Calculated properties

Experimentally, MnSbS2Br (C2/m) has a volume of 23.38 Å³/atom (diffraction). According to GGA-PBEsol, monoclinic MnSbS2Br (C2/m, No. 12) has an average volume per atom of 22.0 A^3/atom.
According to HSE, trigonal AgTmGeTe3 (P3m1, No. 156) (remark: 4f levels left out) has a theoretical band gap Eg of 1.09 eV.
Experiment gives Mn3Sm2Sb4S12 (C2/m) a volume of 22.05 Å³/atom (293 K, diffraction). At the r2SCAN+rVV10 level, monoclinic Mn3Sm2Sb4S12 (C2/m, No. 12) shows an average volume per atom of 21.6 A^3/atom.
According to r²SCAN, orthorhombic ZrAs2 (Pnma, No. 62) has an rms Fermi velocity of 4.42 10⁵ m/s, an unscreened plasma frequency along a of 2.09 eV, a plasma frequency for light polarized along b of 1.90 eV and a plasma energy along the c direction of 1.14 eV.
According to GGA-PBEsol, a (010) slab of PdMnTe4 (about 8 Å thick ({11-20} on the underlying hexagonal axes)) (remark: doubtful) has an electronic density of states near the Fermi level (within about 0.2 eV) of 0.567 states/eV per atom and a spin polarisation near the Fermi level of 1.45 %.
According to GGA-PBEsol, LaNiO2 (P4/mmm) (at 5 GPa) (remark: doubtful) has an average volume per atom of 12.3 A^3/atom.
According to r²SCAN, the (111) surface of BaPtP (P213) (ending in P over 3 Pt and, on the other side, ending in Ba over Pt) has a surface energy averaged over both terminations of 0.82 J m-2 and a mean direction-averaged surface stress (tensile positive) of 0.5 N/m.
At the r2SCAN+rVV10 level, monoclinic Bi3LaSr3 (C2, No. 5) shows a lattice thermal conductivity along the a axis at 300 K from the Boltzmann transport equation with r2SCAN of 1.27 W/m-K, a κL along b at 300 K (r2SCAN, phonon BTE) of 1.19 W/m-K, a r2SCAN BTE lattice thermal conductivity along c at 300 K of 1.26 W/m-K, a mean free path above which phonons carry half of the heat at 300 K (Boltzmann transport, r²SCAN) of 23.2 nm, an average LTC at 300 K excluding isotope scattering, from r2SCAN Boltzmann transport calculations of 1.23 W/m-K and a fractional four-phonon contribution to the inverse lifetime of heat-carrying phonons at 300 K from Boltzmann transport theory at the r2SCAN level of 6.4 %.
According to r²SCAN, orthorhombic YSeO3Cl (Pnma, No. 62) has an energy above the ground-state hull of 0.0 meV/atom, a cohesive energy of 4.97 eV/atom and a mass density of 3.75 g cm⁻³.
At the vdW-DF3-opt1 level, orthorhombic ZnBeS2 (Pmc2_1, No. 26) (remark: without LO-TO splitting) shows a highest phonon wavenumber at q = 0 (without LO–TO splitting) of 580 cm^-1.
At the PET-MAD-S 1.6 (machine-learned potential) level, tetragonal InCuAu (I4/mmm, No. 139) shows a softest optical mode frequency at q = 0 (negative if unstable) of 42.40 cm^-1.
According to r²SCAN, B2 FeV has a theoretical band gap Eg of 0.00 eV.
According to r²SCAN, cubic Hg2MgY (Fm-3m, No. 225) has a R at λ = 450 nm of 58 %, a R at λ = 550 nm of 66 %, a R at λ = 633 nm of 67 % and a R at λ = 650 nm of 67 %.
At the r2SCAN with HSE06 band edges level, Dy on Ag's site in Ag2InGaO4 (P-3m1) (in equilibrium with the phases into which the crystal would decompose) (remark: further charges may be stable) shows an E_form at the VBM (q = +2) of 2.38 eV, an E_form at the VBM (q = +1) of 3.96 eV and an E_form at the VBM (q = 0) of 5.66 eV.
At the r²SCAN level, a monoclinic Ni7Pd3(100) slab (C2/m, No. 12) (19.1 Å film) shows a theoretical band gap Eg of 0.00 eV.
According to r²SCAN, LuAu4 (I4/m) has a temperature coefficient of resistivity at 300 K of 0.34 % per K, a 77 K resistivity of 2.4 μΩ-cm, a resistivity of a 8 nm nanowire along the most favorable of the three axes at 300 K of 25 μΩ-cm, a current-weighted electron mean free path at 300 K of 16 nm, a Drude relaxation time at 300 K of 16 fs and a κel at 300 K from the Wiedemann–Franz relation of 67 W/m-K.
According to r2SCAN+rVV10 with HSE06 band edges, the magnesium vacancy in trigonal ordered MgTe0.5Se0.5 (P3m1, No. 156) (site 1a at 0 0 0) has a number of unpaired electrons in the -1 charge state of 1 and a number of unpaired electrons in the -2 charge state of 0.00.
According to GGA-PBEsol, low-temperature orthorhombic CuLa2O4 has an E_f of -2.66 eV/atom.
At the r²SCAN level, hexagonal ZnCu2Sc (P6_3/mmc, No. 194) shows a mean Sc Bader volume of 11.1 Å³, a mean Cu Bader volume of 16.6 Å³ and a mean Zn Bader volume of 15.9 Å³.
At the r²SCAN level, orthorhombic Rh2MnLa2 (Immm, No. 71) shows an electric field gradient Vzz at La of 6.77 ×10²¹ V/m², an EFG asymmetry (La) of 0.44, a magnitude of CQ(La) of 33.7 MHz, a frequency of the uppermost La NQR line of 7.09 MHz, an electric field gradient Vzz at Mn of 7.87 ×10²¹ V/m² and an EFG asymmetry (Mn) of 0.75.
According to r2SCAN+SOC, hole transport in orthorhombic AuMgO2 (Cmmm, No. 65) (remark: The undoped crystal's own electrons and holes change the coefficient by 10 μV/K or more up to 10²⁰ per cm³ at 300 K, up to 10²⁰ at 600 K and up to 10²¹ at 900 K, and the second set's often at heavier doping and lower temperature too. Those values, of which some even have their sign reversed, hang on the overlap, and on giving electrons and holes the same relaxation time. r2SCAN can close a real gap. HSE06 gives these bands a gap of 0.37 eV) has a Seebeck coefficient S at T = 300 K and doping concentration 1e+18 cm⁻³ of -27 uV/K, a Seebeck coefficient S at T = 300 K and doping concentration 1e+19 cm⁻³ of -26 uV/K, a Seebeck coefficient S at T = 300 K and doping concentration 1e+20 cm⁻³ of -14 uV/K and a Seebeck coefficient S at T = 300 K and doping concentration 1e+21 cm⁻³ of 23 uV/K.
At the r²SCAN level, antiperovskite Mn3IrN (Pm-3m) shows a NN Mn–N separation of 1.96 angstrom and a NN Mn–Ir separation of 2.78 angstrom.
At the r²SCAN level, hexagonal In3PtRhY3Ge (P-6, No. 174) shows a mean Y Bader volume of 15.9 Å³, a mean Rh Bader volume of 23.4 Å³, a mean Pt Bader volume of 29.6 Å³, a mean In Bader volume of 22.2 Å³ and a mean Ge Bader volume of 28.8 Å³.
At the r²SCAN level, TaNbW2Ru4Co8 (I4mm) shows a mass density of 12.60 g cm⁻³, an average nearest-neighbor distance of 2.549 angstrom, an a-axis length of 5.224 angstrom, a c-axis lattice parameter of 14.66 angstrom, a mean Ta–neighbor distance (12 nearest neighbors) of 2.626 angstrom and a mean Nb–neighbor distance (12 nearest neighbors) of 2.625 angstrom.